Simulation summary

compound  space group  system  method  remark  result  measured
6H-zinc sulphide  P6_3mc, #186  pressure: 3 GPa  PBEsol  -  computed minimum direct band gap 2.261 eV  ZnS (6H, P63mc) at ambient pressure: band gap 3.84 eV
monoclinic LuScAu2O6  P2/m, #10  +3% equibiaxial strain in (100)  HISS  -  computed minimum direct band gap 2.554 eV; elastic strain energy 28.37 meV atom⁻¹; half-trace of the in-plane stress tensor (compression negative) 10.99 GPa  -
orthorhombic Ca2CdPBi  Cmc2_1, #36  uniaxial [100] strain of -2.25%, laterally clamped  r2SCANh  -  computed minimum direct band gap 0.888 eV  -
hexagonal La3CuSnSe7  P6_3, #173  -  DD-RSH-CAM  -  computed minimum direct band gap 2.660 eV  -
hexagonal KPbGeO3F  P-6m2, #187  -  HSE06  -  computed minimum direct band gap 4.303 eV  -
β-CuCNS  R3m  -  DSH  -  computed minimum direct band gap 4.824 eV  CuCNS (rhombohedral beta-CuCNS, R3m): smallest direct gap 3.84 eV (film, UV-vis absorption)
tetragonal magnesium tin nitride (MgSnN2)  I-42d, #122  uniaxially strained by -1% along [100]  HSE06  -  computed minimum direct band gap 2.171 eV  unstrained MgSnN2 (alloy, Fm-3m): band gap 2.3 eV
monoclinic KLa2NbO6  C2/m, #12  -1.5% equibiaxial strain in (010)  r²SCAN  -  computed minimum direct band gap 4.279 eV  -
InNbO4  Cmcm  -  HSE06  -  computed minimum direct band gap 5.278 eV  -
LaScOS2  P4/nmm  on the lattice of LaScOSe2  HSE06  -  computed minimum direct band gap 1.522 eV; 50th-percentile optical transition energy 6.287 eV  -
Cs3KRb2S6  Imm2  -  HSE06  -  computed minimum direct band gap 3.079 eV  -
Li2BaTiO4  I-42m  -  TASK  -  computed minimum direct band gap 5.743 eV  -
rhombohedral BeHg3TeS3  R3m, #160  -  DD-r2SCANH  -  computed minimum direct band gap 1.356 eV  -
rhombohedral MgCd4Se2Te3  R3m, #160  pressure: 2 GPa  PBEsol  -  computed minimum direct band gap 0.401 eV  -
PdPbF6  R-3m  -  HSE12s  -  computed minimum direct band gap 4.391 eV  -
AlB2N3  Imm2  at 20 GPa  DD-r2SCANH  -  computed minimum direct band gap 5.558 eV  -
GaSb3Se4Te2  R3m  +0.8% biaxial strain in the (0001) plane  HSE06  -  computed minimum direct band gap 0.635 eV  -
triclinic C17H22B10  P-1, #2  pressure: 4 GPa  HSE06+D3(BJ)  -  computed minimum direct band gap 2.568 eV  -
monoclinic Ca3In2As4  C2/m, #12  -  LDA  doubtful: the gap is so narrow that the bands may be crossed or inverted  computed minimum direct band gap 0.343 eV  -
tetragonal Al4PAs3  P-4m2, #115  -  HSE06  -  computed minimum direct band gap 2.129 eV  -
Ba2InO3Br  P4/nmm  -1% biaxial strain in the (001) plane  evGW@r2SCAN  -  computed minimum direct band gap 4.437 eV  -
monoclinic Cd4SSe3  Pm, #6  -  HSE06  -  computed minimum direct band gap 1.621 eV  -
SrMg3PbN4  Cm  -  HSE12  -  computed minimum direct band gap 1.676 eV  -
KCN  Pmmn  +4.5% shear strain between [001] and [100]  HSE06  -  computed minimum direct band gap 7.094 eV  -
rhombohedral Cd3Be5Se4Te4  R3m, #160  -  HSE06  -  computed minimum direct band gap 1.136 eV  -
tetragonal Hf2RuNiBi2  I-42d, #122  -  mBJ  -  computed minimum direct band gap 0.655 eV  -
monoclinic Mg2Ge2PBi3  C2, #5  [001]–[010] shear strain: +4.5%  M11  doubtful  computed minimum direct band gap 3.823 eV  -
monoclinic Cs5K3S2Se2  Cm, #8  -  DD-RSH-CAM  -  computed minimum direct band gap 4.084 eV  -
hexagonal SiHI3  P6_3, #173  pressure: 2 GPa  HSE06+D3  -  computed minimum direct band gap 4.273 eV  -
K3F2Br  Immm  -  PBEsol  -  computed minimum direct band gap 4.626 eV  -
tetragonal Na2Y2SbCl5  I4/mmm, #139  pressure: 1 GPa  HSE06+D3(BJ)  -  computed minimum direct band gap 0.748 eV  -
C16H15  P-1  -  LDA  -  computed minimum direct band gap 1.121 eV  -